{"compound": "CuHg2Br5", "space_group": "No. 8", "method": "HSE06 hybrid DFT", "computed lowest direct bandgap [eV]": 0.91}
{"compound": "NaBe2H5", "space_group": "P321", "method": "r2SCAN meta-GGA", "crystallographic density D_x [g/cc]": 1.01, "cohesive energy per atom [eV/atom]": 2.73}
{"compound": "orthorhombic lithium aluminum hexafluoride", "method": "HSE06 hybrid DFT", "computed lowest direct bandgap [eV]": 10.70}
{"compound": "Cs2Pb2O3", "space_group": "No. 199", "method": "an optimally tuned hybrid (PBE-based)", "optimally tuned α_SR [%]": 19.6, "Wannier function spread (tuning orbital) [Å²]": 1.78}
{"compound": "Zr3Nb2Si3C", "space_group": "P63/mcm", "method": "a learned potential, quasi-harmonic to first order, on a structure that the potential relaxed and DFT didn't", "α_L (directional avg., 300 K, ML potential) [10⁻⁶/K]": 6.3, "linear thermal expansivity α averaged over 300–1000 K with a machine-learned force field [10⁻⁶/K]": 7.0, "average Grüneisen parameter at 300 K from a machine-learning potential": 1.52, "thermal pressure coefficient at 300 K from a machine-learning potential [MPa/K]": 3.41, "axial thermal expansivity along a at T = 300 K using a machine-learned force field [10⁻⁶/K]": 5.2, "linear thermal expansion coefficient along the b axis at 300 K from a machine-learned potential [10⁻⁶/K]": 5.2}
{"compound": "VCoSi", "space_group": "No. 216", "method": "r2SCAN meta-GGA", "average volume per atom [Å^3/atom]": 13.0, "experimental value": "VCoSi (Pnma): volume 12.23 Å³/atom (293 K, diffraction)"}
{"compound": "KFeOSe", "space_group": "No. 46", "method": "r2SCAN meta-GGA", "crystallographic density D_x [g/cc]": 3.58, "decomposition energy ΔE_d (compound minus competing phases) [meV per atom]": -2, "cohesive energy per atom [eV/atom]": 4.09}
{"compound": "potassium calcium bromide", "space_group": "No. 63", "method": "r2SCAN meta-GGA", "total magnetic moment per atom [Bohr magnetons per atom]": 0.00}